First-principles data

NiCu3Mg2 [P-3m1, No. 164] was studied in DFT-PBEsol, where its lowest optical phonon at the zone centre (negative if imaginary) equals 52.66 cm⁻¹.
Tl2ZrSe3 [P2_1/m, No. 11] was studied in DFT-PBEsol, where its lowest optical phonon at the zone centre (negative if imaginary) equals 28.99 cm⁻¹.
Within DFT-PBEsol, stannite-type Cu2ZnSnSe4 (+2% biaxial strain parallel to (110), zero out-of-plane strain) is found to have a lowest optical phonon at the zone centre (negative if imaginary) of 60.76 cm⁻¹.
SrBi2O6 [P-31m] was studied in DFT-r2SCAN, where its lowest optical phonon at the zone centre (negative if imaginary) equals 83.91 cm⁻¹, its mean electronic relative permittivity equals 4.052, its long-wavelength refractive index (mean over directions) equals 2.013 and its birefringence (extraordinary less ordinary index) equals -0.320.
FeNi3Al4 [P4/mmm, No. 123] (biaxially strained by -2.4% in the (100) plane) was studied in DFT-HSE06, where its lowest optical phonon at the zone centre (negative if imaginary) equals 127.5 cm⁻¹.
NaPbCl3 [Pm, No. 6] was studied in DFT-PBEsol, where its lowest optical phonon at the zone centre (negative if imaginary) equals 28.84 cm⁻¹, its mean electronic relative permittivity equals 3.079 and its long-wavelength refractive index (mean over directions) equals 1.755.
HfV4 [C2/m, No. 12] (constrained to the HfNb4 lattice) was studied in MACE-MPA-0 (machine-learned potential), where its lowest optical phonon at the zone centre (negative if imaginary) equals -41.93 cm⁻¹.
Within DFT-HSE06, Zr2TiAu [P4/mmm, No. 123] is found to have a lowest optical phonon at the zone centre (negative if imaginary) of 90.60 cm⁻¹.
Within DFT-r2SCAN, ScCdGaAl [Pmmm] (on the lattice of ScZnGaAl) is found to have a lowest optical phonon at the zone centre (negative if imaginary) of 129.8 cm⁻¹.
YVOSe2 [C2/m, No. 12] (under 5 GPa pressure) was studied in DFT-r2SCAN, where its lowest optical phonon at the zone centre (negative if imaginary) equals 86.20 cm⁻¹.
Within DFT-HSE06, Rh2CdIn3 [Fmmm, No. 69] is found to have a lowest optical phonon at the zone centre (negative if imaginary) of 30.43 cm⁻¹.
Ta3NbCo4Ge4 [P-43m] (+0.5% uniaxial strain along [110]) was studied in DFT-HSE06, where its lowest optical phonon at the zone centre (negative if imaginary) equals 119.4 cm⁻¹.
Ba2Zn3 [P-3m1] was studied in DFT-PBEsol, where its lowest optical phonon at the zone centre (negative if imaginary) equals 30.41 cm⁻¹, its resistivity from phonons at 300 K (in the basal plane) equals 45.44 μΩ cm, its resistivity from phonons at 300 K (along c) equals 103.7 μΩ cm, its electron-phonon coupling constant λ equals 0.606 and its electrons' mean free path at 300 K equals 4.331 nm.
Within rigid-ion Morse (force field), A-Gd2O3 (biaxially strained by -2.4% in the (10-10) plane) is found to have a lowest optical phonon at the zone centre (negative if imaginary) of 86.48 cm⁻¹.
Within rigid-ion Morse (force field), Ni2GeO4 [Fd-3m, No. 227] (under 4 GPa pressure) is found to have a lowest optical phonon at the zone centre (negative if imaginary) of 168.6 cm⁻¹.
Within DFT-PBEsol, Co2Ga3 [P-3m1, No. 164] is found to have a lowest optical phonon at the zone centre (negative if imaginary) of 137.0 cm⁻¹.
Within DFT-r2SCAN, ScAgO2 [P6_3/mmc, No. 194] (under 16 GPa pressure) (remark: doubtful: two programs disagree under PBEsol) is found to have a lowest optical phonon at the zone centre (negative if imaginary) of -35.95 cm⁻¹.
HfNb2Al [P4/mmm, No. 123] was studied in PET-OMAD-S (machine-learned potential), where its lowest optical phonon at the zone centre (negative if imaginary) equals 120.5 cm⁻¹.
Cs2Na2OAt2 [I4/mmm, No. 139] was studied in r2SCAN+D3(BJ), where its lowest optical phonon at the zone centre (negative if imaginary) equals -65.00 cm⁻¹, its mean electronic relative permittivity equals 3.442 and its long-wavelength refractive index (mean over directions) equals 1.855.
MgHg3SeTe3 [R3m, No. 160] (biaxially strained by -1.6% in the (0001) plane) was studied in DFT-PBEsol, where its lowest optical phonon at the zone centre (negative if imaginary) equals 16.03 cm⁻¹.
Within DFT-PBEsol, GeO2 [I4_1/amd, No. 141] is found to have a lowest optical phonon at the zone centre (negative if imaginary) of 192.7 cm⁻¹, a mean electronic relative permittivity of 4.091, a long-wavelength refractive index (mean over directions) of 2.023 and a birefringence (extraordinary less ordinary index) of 0.013. In the lab, GeO2 (P42/mnm) shows an electronic permittivity of 4.1 (in the basal plane). In the lab, GeO2 (amorphous) shows a refractive index of 1.61 (at 587.1 nm). In the lab, GeO2 (hexagonal, P3121) shows a size of the birefringence of 0.04.
In5GaAs3PSb2 [P1] was studied in DFT-r2SCAN, where its lowest optical phonon at the zone centre (negative if imaginary) equals 44.00 cm⁻¹.
D022 VNi3 (+1.6% strain along the [001] axis, no transverse cell relaxation) was studied in CHGNet 0.3.0 (machine-learned potential), where its lowest optical phonon at the zone centre (negative if imaginary) equals 123.3 cm⁻¹.
Cs2SrSnTe4 [I-42m, No. 121] (constrained to the Rb2SrSnTe4 lattice) was studied in DFT-HSE06, where its lowest optical phonon at the zone centre (negative if imaginary) equals 42.46 cm⁻¹.